Simulation summary

Sn2MgAgTe4 in No. 10 was studied in r²SCAN+rVV10, where its CIELAB lightness L* equals 73, its color coordinate a* equals 6, its b* coordinate in CIELAB colour space equals -7 and its C* (CIELAB color) equals 9.
A random alloy of Nb0.5Sb1.5O5 in C2/c was studied in HSE, where its computed band gap with SOC equals 2.99 eV.
rhombohedral BiBa2SbO6 was studied in r²SCAN with the gap of HSE06, with independent particles, where its extinction coefficient k of the film at 193 nm equals 0.78 and its film RI at 193 nm equals 2.05.
CuS2O7 in No. 2 (300 K) was studied in r²SCAN, where its median vg (heat carriers, highest-κ direction) equals 2.2 km/s and its κ-weighted median phonon lifetime for transport along the most conductive direction equals 4.5 ps.
Within HSE, Rh2S3 in No. 167 is found to have an ε_inf of 15.4, a real part of the refractive index of 3.92, a birefringence Δn of 0.125, a sub-bandgap reflectance of 0.353 and an electronic contribution to the polarizability of 16.1 Å³ per formula unit.
C7H11N3O2S in No. 2 was studied in r²SCAN+rVV10, where its energy above the hull (EAH) equals 323 meV atom⁻¹, its cohesive energy Ec equals 4.40 eV per atom and its mass density equals 1.50 g cm⁻³.
Within GGA-PBEsol, spinel Fe2CdO4 in No. 227 is found to have a spin magnetic moment of Fe of 0.88 μB.
Ba2PbSi2O10S in No. 62 was studied in r²SCAN, where its computed minimum direct energy gap equals 4.75 eV and its computed band gap with SOC equals 4.29 eV.
ZnPt3Ba2 in No. 25 was studied in r²SCAN, where its 11 component of the elastic stiffness tensor in Voigt notation equals 128 GPa, its 12 component of the elastic stiffness tensor in Voigt notation equals 37.0 GPa, its 13 component of the elastic stiffness tensor in Voigt notation equals 79.9 GPa, its 22 component of the elastic stiffness tensor in Voigt notation equals 81.3 GPa, its 23 component of the elastic stiffness tensor in Voigt notation equals 42.1 GPa and its 33 component of the elastic stiffness tensor in Voigt notation equals 129 GPa.
ZnPt3Mg2 in No. 164 was studied in r²SCAN, where its reflectance at a wavelength of 450 nm equals 54 %, its reflectance at a wavelength of 550 nm equals 60 %, its reflectance at a wavelength of 633 nm equals 65 % and its reflectance at a wavelength of 650 nm equals 66 %.
Within r²SCAN, GaAgSc3 in No. 63 is found to have an ωp of 2.44 eV, an rms electron group velocity at EF of 2.70 ×10⁵ m/s, a ρ0λ product of 26.1 ×10⁻¹⁶ Ω m², a lowest plasma frequency ωp of 1.86 eV, a maximum Drude plasma frequency of 2.73 eV and a resistivity scaling figure of merit ρλ for the best axis of 22.7 ×10⁻¹⁶ Ω m².
amorphous B-N-H (29 at.% N and 7 at.% H, balance B, 3.092 g/cm3) was studied in r²SCAN+rVV10 (remark: a learned potential made the glass; the glass is under strong stress), where its constant-volume specific heat (harmonic approximation, 500 K) equals 1.43 kJ/(kg K) and its constant-volume specific heat (harmonic approximation, 600 K) equals 1.61 kJ/(kg K).
Within r²SCAN, Al4Ga2CuLa in No. 123 is found to have a CIELAB lightness L* of 79, a color coordinate a* of 1, a b* coordinate in CIELAB colour space of -3 and a C* (CIELAB color) of 3.
NbZrS3Te in No. 156 was studied in rVV10 (remark: without LO-TO splitting), where its highest Γ-point phonon frequency equals 341 cm⁻¹.
SnSe2 in R-3m (at 1.5 GPa) was studied in HSE, where its computed direct band gap equals 1.037 eV. In the lab, SnSe2 (P-3m1) at ambient pressure shows a smallest direct gap of 1.62 eV (optical measurement).
amorphous Ta0.93Lu0.07O2.43 was studied in r²SCAN+rVV10 (remark: a learned potential made the glass; this method failed its lab check; its conductivities tend to be low), where its AF thermal conductivity at 100 K equals 0.354 W/m·K, its AF thermal conductivity at 150 K equals 0.473 W/m·K, its AF thermal conductivity at 200 K equals 0.559 W/m·K, its AF thermal conductivity at 250 K equals 0.623 W/m·K, its AF thermal conductivity at 400 K equals 0.732 W/m·K and its AF thermal conductivity at 500 K equals 0.769 W/m·K.